Formula & Space group & Theory & Volume [Å³/atom] & experiment \\
\hline
NaMnF₃ & #161 & r2SCAN+U & 13 & NaMnF3 (Pnma): volume 12.76 Å³/atom (diffraction) \\